Simulation summary

DFT (PBEsol) run on CsCl-type CsI [Pm-3m], at 2 GPa finished: average linear thermal expansion coefficient at room temperature = 26.94 ppm/K, overall Grueneisen parameter (T = 300 K) = 1.812, Cp(300 K) = 51.66 J/(mol K), absolute entropy at 298.15 K = 111.74 J/(mol K); vs experiment: CsI (Pm-3m): linear thermal expansion coefficient = 49 10⁻⁶/K (single crystal, undoped); CsI (Pm-3m) at ambient pressure: Grüneisen parameter = 2 (298.15 K, thermodynamic), heat capacity = 52.8 J/(mol K) (298 K), standard entropy = 123.1 J/(mol K) (298 K)
PET-OMAD-S (machine-learned potential) run on Sr4H5F3 [P-43m, cubic] finished: average linear thermal expansion coefficient at room temperature = 19.67 ppm/K, overall Grueneisen parameter (T = 300 K) = 1.597, Cp(300 K) = 211.6 J/(mol K), absolute entropy at 298.15 K = 250.7 J/(mol K)
r2SCAN meta-GGA run on InAlN2 [P-4m2, tetragonal] finished: average linear thermal expansion coefficient at room temperature = 3.475 ppm/K, overall Grueneisen parameter (T = 300 K) = 0.804, Cp(300 K) = 69.52 J/(mol K), absolute entropy at 298.15 K = 63.44 J/(mol K)
r2SCAN meta-GGA run on Y4SbAs3 [Pm-3m] finished: average linear thermal expansion coefficient at room temperature = 10.28 ppm/K, overall Grueneisen parameter (T = 300 K) = 1.541, Cp(300 K) = 193.84 J/(mol K), absolute entropy at 298.15 K = 285.12 J/(mol K)
r2SCAN meta-GGA run on BiIn4P3 [P-43m, cubic] finished: average linear thermal expansion coefficient at room temperature = 5.435 ppm/K, overall Grueneisen parameter (T = 300 K) = 0.689, Cp(300 K) = 186.32 J/(mol K), absolute entropy at 298.15 K = 291.76 J/(mol K)
r2SCAN meta-GGA run on PtIr3Ti4Ge4 [P-43m, cubic] finished: average linear thermal expansion coefficient at room temperature = 7.186 ppm/K, overall Grueneisen parameter (T = 300 K) = 1.627, Cp(300 K) = 292.7 J/(mol K), absolute entropy at 298.15 K = 396.4 J/(mol K)
r2SCAN meta-GGA run on HfSi [Fm-3m, cubic] finished: average linear thermal expansion coefficient at room temperature = 7.032 ppm/K, overall Grueneisen parameter (T = 300 K) = 1.347, Cp(300 K) = 45.12 J/(mol K), absolute entropy at 298.15 K = 58.14 J/(mol K)
DFT (PBEsol) run on β-PtO2 finished: average linear thermal expansion coefficient at room temperature = 4.908 ppm/K, overall Grueneisen parameter (T = 300 K) = 1.224, Cp(300 K) = 52.95 J/(mol K), absolute entropy at 298.15 K = 47.58 J/(mol K)